orthorhombic YbNiIn₄ (Cmcm) / r2SCAN / width of the hyperbolic region 0.00 eV / mean imaginary part of the interband dielectric function from 800 to 2500 nm 48
orthorhombic Cr₂MnIrN (Pmm2) / r2SCAN / number of electrons in occupied 2p states per N atom 4.3 / barycentre of the filled part of the N 2p band referenced to the Fermi energy -5.90 eV
BaCo2Sn2 (I4/mmm) / r2SCAN / DOS within ~0.2 eV of EF 0.845 states/eV per atom / spin polarization near the Fermi level -33.53 % / highest spin magnetic moment among all atomic sites 1.653 μ_B
hexagonal La₄VOSe₆ (P6₃mc), temperature: 300 K / r2SCAN / frequency at 50% cumulative lattice thermal conductivity for 100 nm grains 58 1/cm / frequency at 90% cumulative lattice thermal conductivity for 100 nm grains 143 1/cm
orthorhombic SrV₁₀O₁₅ (Cmce) / derived from displacements and Berry phases for the dielectric response (r2SCAN+U) / average frequency ω_avg of the polar lattice vibrations 66 1/cm
orthorhombic Cs₃Au₂Br (Immm), pressure: 4 GPa / PET-OMat-S (machine-learned potential) (remark: doubtful: it relaxed to a cell whose proportions differ from the given one's by over 8%; without LO-TO splitting) / highest optical phonon frequency at Γ 118 1/cm
tetragonal FePt₄CuGa₂ (P4/mmm) / r2SCAN / real part of the dielectric function at 633 nm -2.4 / Im(ε) at 633 nm 17
hexagonal V₁₂Al₃C₈ (P6₃/mcm), La in dilute solid solution / r2SCAN (remark: it replaces Al; with a chemical potential of -0.76 eV for the replaced atom) / E_sol relative to the pure solute element 2.84 eV
Fe2O(PO4) (C2/c), at 600 K / r2SCAN+U / median phonon mean free path for heat conduction 3.7 nm / median group velocity of heat-carrying phonons 3.2 km s⁻¹ / median phonon scattering time for heat-carrying modes 1.2 ps
YTi2O5 (Pmmn), (010) surface, ending in O over Ti / r2SCAN / surface formation energy 0.87 J m-2
tetragonal CoNi₃ (I4/mmm) / r2SCAN / Drude plasma energy ħΩ_p 6.74 eV / rms band velocity at the Fermi level 3.94 ×10⁵ m/s / figure of merit ρ0λ 5.87 ×10⁻¹⁶ Ω m² / lowest free-carrier plasma energy 6.48 eV / ħω_p (max) 6.87 eV / resistivity × MFP along the best axis 5.47 ×10⁻¹⁶ Ω m²
tetragonal Hf₃Ge₂ (P4/mbm), -3.6% biaxial strain parallel to (001), zero out-of-plane strain / PBEsol / calculated energy gap 0.00 eV; vs lab value: unstrained Hf3Ge2 (P4/mbm): band gap = 0 eV (metallic, no gap)
trigonal HfZr₃Se₆Te₂ (P3m1) / HSE06+D3(BJ) / DOS within ~0.4 eV of EF 0.122 states/eV per atom
BaGe7P12 (R-3), Pb substituting for Ge (6-fold site), 14.3% Pb / HSE06 / calculated largest Eg near the Fermi energy 1.208 eV / calculated HOMO-LUMO gap 1.208 eV; vs lab value: undoped BaGe7P12 (R-3): band gap = 1.6 eV (powder, diffuse reflectance)
antifluorite Li₂Te / LDA / atomic volume 21.3 Å³/atom; vs lab value: volume = 22.93 Å³/atom (diffraction)
hexagonal K₂Si₄O₉ (P6₃/m) / r2SCAN / electron Fröhlich coupling constant 2.45 / electron polaron binding energy 176 meV / polaron-renormalized electron effective mass 0.76 mₑ / Fröhlich coupling constant α for holes 6.13 / effective longitudinal optical phonon frequency 69 meV